Simulation summary

When Ba6 Nb10 O51 Si8 Ti2 (P1) is calculated with r²SCAN, the electron effective mass along [01−1] is 1.8 m_0 and the electron effective mass at 9° from [1−1−1] is 46 m_0.
We ran r2SCAN+rVV10 on Tl2AgBiBr6 (P21/c) and found that its closest Ag–Br contact distance is 2.81 angstrom, its closest Bi–Br contact distance is 2.86 angstrom and its closest Tl–Br contact distance is 3.29 angstrom.
We ran r²SCAN on Ce3 Cu4 Sn4 (Immm) and found that its volume is 22.1 A^3/atom.
We ran r2SCANh on Be8GaSn7As16 (I-4) and found that its volume is 21.8 A^3/atom.
We ran r2SCAN + SOC on K2 Na1 Pa1 Se4 (P2/m) and found that its spin splitting ΔE_VB is 0.00 meV, its linear spin-splitting coefficient for holes is 0.00 eV Å, its magnitude of the conduction-band spin splitting is 0.00 meV and its spin-splitting coefficient α_CB is 0.00 eV Å.
We ran r2SCAN+rVV10 on Br4 Cd1 Cs1 Li1 (P21/m) and found that its electron effective mass m_n* (density of states) is 0.45 m_0, its conduction-band effective DOS at room temperature is 7.6e+18 per cm³, its energy offset of the second conduction band from the first is 0.82 eV, its hole effective mass m_p* is 1.4 m_0, its valence band DOS mass is 2.9 m_0 and its N_v at room temperature is 1.2e+20 per cm³.
We ran r2SCAN and r2SCAN+rVV10 on Se2 Te1 (C2) and found that its largest linear electro-optic coefficient is 19.7 pm/V, its largest EO figure of merit n³r is 940 pm/V and its largest n³r divided by the dielectric constant along the field is 48.1 pm/V.
When Ni3O4 (Fd-3m) is calculated with r2SCAN+U (remark: metallic, and in good metals electrons carry most of the heat), the B/G ratio is 3.00, the compressional wave velocity is 6.98 km s⁻¹, the transverse acoustic velocity is 3.35 km s⁻¹, the average sound speed v_avg is 3.77 km s⁻¹, the Debye temperature θ_D is 525 K and the κ_ph,min is 1.7 W/(m·K).
When As1 Cu3 Se4 (P-43m) is calculated with r²SCAN, the calculated bandgap energy is 0.00 eV. In experiments on As1 Cu3 Se4 (I-42m), the band gap is 0.88 eV (298 K).
We ran MGGAC on PrAsTe (Pnma) and found that its total magnetic moment per atom is 0.67 μ_B/atom.
When Au1 Cu2 In1 Sn8 (I4/mmm) is calculated with HSE, the lowest zone-center optical phonon frequency (negative if imaginary) is 33.97 cm-1.
When Ac2 O3 (P-3m1) (at 4 GPa) is calculated with r²SCAN, the lowest zone-center optical phonon frequency (negative if imaginary) is 84.13 cm-1.
We ran revPBE on K2ZnSn2Se6 (P4/ncc) (remark: it relaxed far from the starting structure) and found that its volume is 35.5 A^3/atom. Measurements on it find a volume of 29.55 Å³/atom (293 K, diffraction).
We ran r2SCAN+rVV10 on C12H13BN8 (P21) and found that its bulk modulus B is 14 GPa.
When a-Pb0.29Zn0.17La0.1Te0.44O1.49 is calculated with r2SCAN+rVV10 (remark: a learned potential made the glass), the ρ is 6.431 g/cc, the Young's modulus (Y) is 40.041 GPa, the average cation coordination number is 4.539, the mean bond distance is 2.207 angstrom and the formation energy per atom is -1.512 eV per atom.
We ran r2SCAN+rVV10 on the (130) surface of Sr3P4 (Fdd2) (ending in P over 3 P) and found that its height of occupied surface states above the valence-band maximum (VBM) is 0.54 eV and its directionally averaged tensile surface stress is 0.8 N/m.
We ran r²SCAN on Ba3Pt2Au3 (Cmcm) and found that its absorption cross section per unit volume of a small sphere in water from 400 to 700 nm is 17 μm²/μm³ and its absorption cross section per unit volume of a small sphere in water from 700 to 1350 nm is 7.6 μm²/μm³.
When Au2 Ca1 Si2 (I4/mmm) is calculated with r²SCAN, the superconducting energy gap is 0.020 meV, the λ_L is 41 nm, the SC coherence length (ξ) is 7200 nm, the electronic heat capacity coefficient renormalised by electron-phonon coupling is 4.1 mJ/(K² mol of formula units), the density of states at the Fermi level for both spins is 0.25 per eV per atom and the plasma energy ħω_p is 5.7 eV.
When MgZnO2 (Cm) is calculated with GGA-PBEsol, the electron effective mass is 0.26 m_0.
When Br4 Cs1 Na1 Sn1 (P21/m) is calculated with r2SCAN+rVV10, the energy above the hull (EAH) is 94 meV/atom, the E_coh per atom is 3.00 eV per atom, the mass density is 3.97 g/cc and the E_form (SOC) is -1.383 eV per atom.
We ran PET-OMat-S (machine-learned potential) on Co1 Pt2 (Immm) and found that its lowest zone-center optical phonon frequency (negative if imaginary) is 94.95 cm-1.
We ran r2SCAN+rVV10 on Np1 Rb3 Te8 Y3 (R-3m) and found that its volume is 38.8 A^3/atom.
We ran r2SCAN with HSE06 band edges on a Sn interstitial in Nb2 O6 Sn1 (C2/c) (remark: further charges may be stable) and found that its PL band width W(300 K) for hole capture by the +2 state is 0.42 eV.
When Tl3PuS3 (P21/m) is calculated with r2SCAN+rVV10, the energy above the hull (EAH) is 0.0 meV/atom, the E_coh per atom is 3.91 eV per atom, the mass density is 7.73 g/cc and the E_form (SOC) is -0.986 eV per atom.
When H in an interstitial position in K2 O3 Te1 (P-3) is calculated with r2SCAN with HSE06 band edges, the (0/1+) charge transition level above the VBM is 2.40 eV and the (0/1+) charge transition level below the CBM is 2.36 eV.
When Na2 O4 P1 Rb1 (I-42m) is calculated with r²SCAN, the ΔE_f is -2.36 eV per atom.
When C4 Lu1 Mn4 Sc1 (F222) is calculated with SOGGA11, the ΔE_f is -0.51 eV per atom.
We ran r²SCAN on Y2CH2 (P-3m1) and found that its elastic constant C11 is 210 GPa, its elastic constant C12 is 53.5 GPa, its elastic constant C13 is 49.1 GPa, its elastic constant C33 is 172 GPa, its elastic constant C44 is 65.3 GPa and its elastic constant C14 is 3.7 GPa.
We ran r²SCAN on Sc2RhGa2 (P4/mbm) and found that its real part of the dielectric function at 633 nm is 7.7 and its ε″(633 nm) is 21.
We ran r2SCAN+U on Co1 O14 S2 Te2 Y2 (P-1) and found that its hole effective mass at 6° from the a axis is 4.2 m_0 and its effective mass of holes at 12° to the ac-plane normal is 26 m_0.
When 2H-MoTe2 (T = 600 K) is calculated with r2SCAN+rVV10, the frequency at 50% cumulative lattice thermal conductivity is 55 cm-1 and the frequency at 90% cumulative lattice thermal conductivity is 92 cm-1.
We ran r2SCAN with HSE06 band edges on a Mg atom occupying a Ga lattice site in Ga2 O7 Si2 (P21/c) and found that its (0/1+) charge transition level below the CBM is 5.80 eV, its (1−/0) charge transition level above the VBM is 1.56 eV and its (1−/0) charge transition level below the CBM is 4.27 eV.